Calculated properties

| Crystal | Symmetry | Functional | Harmonic heat capacity C_V at 298 K (r2SCAN) [J/(mol K)] | lab value |
|---|---|---|---|---|
| CuNi4Se8 | F-43m | r2SCAN, harmonic, at constant volume | 303 | - |
| ordered Mg0.25Hg0.75Te | P-43m, no. 215 | r2SCAN, harmonic, at constant volume | 48.6 | - |
| Be7PbSn8As16 | I-4 | r2SCAN, harmonic, at constant volume | 714 | - |
| CuHg2BSe4 | I-4, no. 82 | r2SCAN, harmonic, at constant volume | 183.2 | - |
| monoclinic HfO2 | P21/c, no. 14 | r2SCAN, harmonic, at constant volume | 56.4 | heat capacity 60.3 J/(mol K) (298.15 K, evaluated compilation) |
| TaC | P63/mmc, no. 194 | r2SCAN, harmonic, at constant volume | 36.0 | TaC (rock salt (B1), Fm-3m): heat capacity 36.76 J/(mol K) (298 K) |
| Ba2HfO4 | I4/mmm, no. 139 | r2SCAN, harmonic, at constant volume | 149.8 | - |
| NpCuPO | P4/nmm | r2SCAN, harmonic, at constant volume | 88.4 | - |
| AgHg2BSe4 | I-4, no. 82 | r2SCAN, harmonic, at constant volume | 184.0 | - |
| BeB2O4 | R-3, no. 148 | r2SCAN, harmonic, at constant volume | 78.4 | - |
| NiAs-type ScTe | - | r2SCAN+rVV10, harmonic, at constant volume | 47.6 | - |
| NaIrP | P4/nmm, no. 129 | r2SCAN, harmonic, at constant volume | 68.7 | - |
| Ta3AlC2 MAX phase | - | r2SCAN, harmonic, at constant volume | 116.4 | - |
| GeBrF | Pna21, no. 33 | r2SCAN+rVV10, harmonic, at constant volume | 69.6 | - |
| RbF | Pm-3m, no. 221 | r2SCAN, harmonic, at constant volume | 48.0 | RbF (Fm-3m): heat capacity 50.6 J/(mol K) (298.15 K) |
| CaZnF4 | I41/a | r2SCAN, harmonic, at constant volume | 129.0 | - |